First-principles data

MnNb(PO4)2 (space group P21/m)
functional: r2SCAN+U
convex hull distance ΔE<sub>hull</sub>: 86 meV/atom
density ρ: 3.77 g/cm^3

wurtzite GaAs
functional: MACE-MPA-0 (machine-learned potential)
volume per atom: 24 A^3/atom
lab value: GaAs (F-43m): volume = 22.59 Å³/atom (diffraction)

Pt<sub>9</sub>NiMn<sub>2</sub> (space group P-3m1, No. 164)
functional: hybrid DFT (HSE06)
magnetization M: 1.0 μ_B/atom

Ca<sub>4</sub>Sr<sub>4</sub>Ba<sub>5</sub> (space group P-1, No. 2)
functional: hybrid DFT (HSE06)
DOS within ~0.4 eV of E<sub>F</sub>: 1.127 states/eV per atom

AlIrRhHf (space group I-4m2, No. 119)
functional: DFT (r2SCAN)
Re(ε) at 633 nm: 9.9
imaginary part of the dielectric function at 633 nm: 18

SnAuLa (space group P6<sub>3</sub>mc, No. 186)
functional: DFT (r2SCAN)
computed E<sub>g</sub>^SOC: 0.00 eV

Mg4Pt3 (space group R-3m), Au substituting for Pt (14-fold site), 1 in 12
functional: DFT (r2SCAN)
substitution energy E<sub>sub</sub>: 0.5 eV

AlInCaTe<sub>4</sub> (space group P4/nbm, No. 125)
functional: DFT (PBEsol)
C<sub>33</sub>: 71.00 GPa
C<sub>44</sub>: 15.02 GPa
highest Gamma-point phonon wavenumber of the calculated cell: 320.5 cm^-1
Poisson's ratio (Voigt–Reuss–Hill average): 0.266
longitudinal sound velocity v<sub>l</sub> (polycrystalline): 3.073 km s⁻¹
shear sound speed (polycrystalline): 1.735 km s⁻¹

Zn<sub>2</sub>SrP (space group I-4m2, No. 119)
functional: DFT (PBEsol)
remark: without LO-TO splitting
top zone-centre optical mode: 284 cm^-1

ReB4 (space group P63/mmc)
functional: BEEF-vdW
isotropic modulus of rigidity: 221 GPa
isotropic Young's modulus: 534 GPa
isotropic Poisson ratio ν: 0.210
C<sub>11</sub>: 566 GPa
C<sub>12</sub>: 123 GPa
C<sub>13</sub>: 118 GPa

SbSeCl (space group R-3m, No. 166)
functional: PBEsol+D3(BJ)
directionally averaged hole effective mass (harmonic mean): 1.271 m_e

amorphous P0.9Hf0.1O2.45 on 4H-SiC
functional: r2SCAN with hybrid band edges
remark: a learned potential made the glass
ΔE<sub>v</sub> (barrier for holes): 1.295 eV

ordered In<sub>0.5</sub>Ga<sub>0.5</sub>Sn (space group P4/mmm, No. 123), Cd on the Ga site (Cd<sub>Ga</sub>), on 1 of 8 sublattice sites
functional: DFT (r2SCAN)
remark: doubtful: the cells may differ in a second way, such as a distortion that only some of them made, so their differences needn't come from the stated change
mean distance between the dopant and its 12 nearest neighbours: 3.228 Å
relative change in volume per atom: 0.517 %

Ga<sub>2</sub>Rh<sub>3</sub>Zr (space group P-3m1, No. 164)
functional: DFT (r2SCAN)
plasma frequency ω<sub>p</sub>: 3.28 eV
Fermi velocity v<sub>F</sub> (rms): 3.27 ×10⁵ m/s
ρλ: 17.1 ×10⁻¹⁶ Ω m²
lowest Drude plasma frequency: 2.57 eV
maximum plasma frequency: 3.57 eV
ρλ product along the best axis: 14.3 ×10⁻¹⁶ Ω m²

V<sub>2</sub>CaO<sub>6</sub> (space group C2/m, No. 12)
functional: r2SCAN+U
computed minimum direct energy gap: 3.29 eV

Ag<sub>2</sub>LiSbSe<sub>4</sub> (space group I-4, No. 82)
functional: r2SCAN+rVV10
first-neighbor distance r(Li–Se): 2.50 Å
first-neighbor distance r(Sb–Se): 2.52 Å
first-neighbor distance r(Ag–Se): 2.62 Å